First-principles data

Compound; Symmetry; System; Method; Remark; Result; experimental value
rhombohedral BiSbTe3; R3m; two-dimensional structure, 3-layer-thick film; PET-OMAD-S+D3(BJ) (machine-learned potential); -; cleavage energy 0.8 J/m2; -
MoAg4Zn5; P4/mmm; -; a learned potential, quasi-harmonic to first order, on a structure that the potential relaxed and DFT didn't; -; "mean linear thermal expansion at 300 K by a learned potential 17.3 10⁻⁶/K; mean Grüneisen parameter at 300 K by a learned potential 2.31; thermal pressure coefficient at 300 K by a learned potential 6.05 MPa/K; thermal expansion along a at 300 K by a learned potential 14.3 10⁻⁶/K; thermal expansion along b at 300 K by a learned potential 14.3 10⁻⁶/K; thermal expansion along c at 300 K by a learned potential 23.2 10⁻⁶/K"; -
WRu2Al; Fm-3m; -; AM05; -; volume 14 Å³/atom; -
Be2CoBO3F3; Cm; -; r2SCAN+U+rVV10; -; "density 3.69 g/cm³; energy above competing phases 141 meV/atom"; -
ZrPtGe; F-43m; -; r2SCAN; -; "density 10.15 g/cm³; energy above competing phases -222 meV/atom; cohesive energy 6.21 eV/atom"; -
UCoH; Cmcm; -; r2SCAN; -; "density 12.74 g/cm³; energy above competing phases 216 meV/atom; cohesive energy 4.23 eV/atom; states at Fermi level 0.82 per eV per atom"; -
rock-salt CaSe; Fm-3m; +1% biaxial strain in the (001) plane; GW (G₀W₀@PBEsol); -; theoretical smallest direct gap 4.581 eV; unstrained CaSe (Fm-3m): smallest direct gap = 4.9 eV (at an unstated temperature)
rhombohedral SrCaHg2O4; R-3m; -; LDA; -; volume 18 Å³/atom; -
monoclinic PbIBr; P21/m; -; r2SCAN+rVV10; without LO-TO splitting; highest zone-center phonon frequency 122 cm-1; -
wurtzite-derived MnGeN2; -; -; r2SCAN; -; "density 5.46 g/cm³; energy above competing phases -38 meV/atom; cohesive energy 4.57 eV/atom"; density = 5.388 g/cm³ (MgGeN2 type, orthorhombic, calculated from unit cell)
NaBeSb; P213; -; r2SCAN; -; net magnetic moment 0.0 μB/atom; -
tetragonal SrCu2O2; I41/amd; -; r2SCAN; -; "density 5.61 g/cm³; energy above competing phases 29 meV/atom; cohesive energy 4.58 eV/atom"; density = 5.51 g/cm³ (single crystal, direct density measurement)
rhombohedral GaTe; R3m; two-dimensional structure, 3-layer-thick film; PET-OMat-S+D3(BJ) (machine-learned potential); -; cleavage energy 0.3 J/m2; -
orthorhombic Ba2CeO4; Pbam; -; the study of doping limits (r2SCAN, against HSE06's band edges); -; "p-type doping limit above the valence-band top 1.03 eV; n-type doping limit below the conduction-band bottom -0.29 eV"; -
δ-WC; -; at 2.5 GPa; PBEsol; -; "lowest optical phonon at the zone centre (negative if imaginary) 599.4 cm⁻¹; resistivity from phonons at 300 K (in the basal plane) 10.74 μΩ cm; resistivity from phonons at 300 K (along c) 10.89 μΩ cm; electron-phonon coupling constant λ 0.154; electrons' mean free path at 300 K 25.66 nm"; "WC (P-6m2) at ambient pressure: resistivity = 19 μΩ cm; WC (hexagonal, P-6m2) at ambient pressure: resistivity = 20 μΩ cm (293 K)"
tetragonal CdZn3S2Te2; P-4m2; (001)-plane biaxial strain: -0.8%; LDA; -; mean electron effective mass 0.10 m_e; -